First-principles data

formula & space group & case & functional & remark & result & experimental value \\
\hline
BrIMn & #156 & - & r2SCAN+rVV10 & - & density 4.85 g/cm³; energy above competing phases 18 meV/atom; cohesive energy 3.13 eV/atom & - \\
cristobalite-type BO$_{4}$P & - & - & PBE+D3(BJ) & - & mean electron mass 0.66 m_e & - \\
Cu$_{3}$Ni$_{3}$Sn$_{2}$ & #166 & at 7.5 GPa & DFT-PBE & - & volume 13.1 Å³/atom & - \\
C$_{3}$Si$_{2}$Ti & #156 & - & mBJ & - & hole mass (harmonic mean over directions) 0.825 m_e & - \\
BSZr$_{2}$ MAX phase & - & - & DFT-PBE & - & bulk modulus 143 GPa & - \\
CCdN$_{2}$ & #166 & - & DFT-r2SCAN & - & electronic permittivity 4.16 & - \\
IK & #225 & at 1 GPa & DFT-PBEsol & - & bulk modulus 17 GPa & IK (Fm-3m) at ambient pressure: bulk modulus 11.51 GPa (295 K, isothermal) \\
Na$_{2}$O$_{6}$TaW & #123 & - & r2SCAN+rVV10 & - & density 7.07 g/cm³; energy above competing phases 32 meV/atom; cohesive energy 6.21 eV/atom; states at Fermi level 0.15 per eV per atom & - \\
α-SnS & Pnma & sheet, 1 layer & r2SCAN+rVV10 & - & cleavage energy 0.50 J/m2 & - \\
GeMgN$_{2}$ & #166 & biaxially strained by +3% in the (0001) plane & PBEsol on HSE06 bands+SOC & - & electron mobility at 300 K (mean over directions) 301.3 cm²/(V s); electron mobility at 300 K (in the strained plane, on average) 346.7 cm²/(V s); electron mobility at 300 K (normal to the strained plane) 210.4 cm²/(V s); hole mobility at 300 K (mean over directions) 34.96 cm²/(V s); hole mobility at 300 K (in the strained plane, on average) 6.922 cm²/(V s); hole mobility at 300 K (normal to the strained plane) 91.03 cm²/(V s) & - \\
beta-OPb & - & 2D sheet, 2 ML & DFT (LDA) & - & cleavage energy 0.27 J/m2 & - \\
CNNaO & #160 & biaxially strained by +1% in the (11-20) plane & PET-OMat-S (machine-learned potential) & - & volume 15.0 Å³/atom & unstrained CNNaO (R3m): volume 13.93 Å³/atom (diffraction) \\
tiemannite (HgSe) & - & - & MS2 & - & calculated band gap 0.00 eV & band gap 0.0 eV (zero-gap material) \\
3C-CSi & #216 & -2% [110] uniaxial strain & EDIP (force field) & - & energy relative to the unstrained cell 5.157 meV/atom; uniaxial stress, positive in tension -8.019 GPa & - \\
ordered Ba$_{0.25}$Sr$_{0.75}$F$_{2}$ & #166 & biaxially strained by +0.5% in the (0001) plane & WC & doubtful & hole mass (harmonic mean over directions) 2.857 m_e & - \\
O$_{4}$SiTi & #119 & +1.2% [110] uniaxial strain & DFT-PBEsol & - & calculated band gap 2.12 eV & - \\
Bi$_{2}$Cl$_{3}$InTe$_{3}$ & #148 & - & DFT-HSE06 & - & calculated least direct gap 2.25 eV; calculated band gap with spin-orbit coupling 1.30 eV & - \\
α-Ti(11-20) & - & 7.3 Å thick film & MEAM (force field) & - & surface energy 2.55 J/m2 & Ti (P63/mmc): mean surface energy 1.7 J/m² \\
F$_{3}$La & #167 & - & DFT-HSE06 & - & calculated least direct gap 8.79 eV & F3La (P-3c1): optical gap 10.1 eV (295 K, synchrotron VUV absorption edge) \\
BrInSeSn & #31 & - & DFT-r2SCAN & - & mean electron mass 0.23 m_e & - \\
BCaNaO$_{3}$ & #15 & - & DFT-r2SCAN & - & energy of formation -2.73 eV/atom & - \\
B$_{3}$C$_{2}$Th$_{2}$ & #65 & - & DFT-PBEsol & - & density 9.40 g/cm³; states at Fermi level 0.29 per eV per atom & - \\
AsB$_{2}$KO$_{6}$ & #9 & - & DFT-r2SCAN & - & density 3.55 g/cm³; energy above competing phases 60 meV/atom; cohesive energy 5.38 eV/atom & - \\
ordered Ge$_{0.4}$Si$_{0.6}$(001) & #12 & 10.7 Å layer with hydrogen surface passivation & DFT-PBEsol & - & calculated band gap 1.22 eV & - \\